zinc-blende germanium carbide by GFN1-xTB (tight binding) => calculated E_g^dir 3.019 eV
SnTl2Br6 (Fm-3m), cell parameters taken from Tl2SnCl6 by DFT-PBEsol => calculated E_g^dir 0.568 eV
Mg3STe2 (Imm2) by r²SCANh => calculated E_g^dir 3.184 eV
C6F4I2 (P21/c), under 2 GPa by HSE12 => calculated E_g^dir 4.408 eV
Zr2Mo3WO16 (P1), +0.5% biaxial strain in the (001) plane by SCAN+rVV10 => calculated E_g^dir 3.389 eV
Cs2SnHgCl6 (R-3) by HSEsol => calculated E_g^dir 2.196 eV, hole effective mass (harmonic mean over directions) 0.447 mₑ
GaAgGeSe4 (I-4), under uniaxial strain of +2.4% in the [100] direction by evGW0@r²SCAN => calculated E_g^dir 2.418 eV [experiment: unstrained Ag0.5Ga0.5Ge0.5Se2 (alloy, I-42d): band gap 1.86 eV]
CuAlTe2 (Pm), at 0.5 GPa by OFR2 => calculated E_g^dir 0.917 eV [experiment: CuAlTe2 (I-42d) at ambient pressure: band gap 2.06 eV]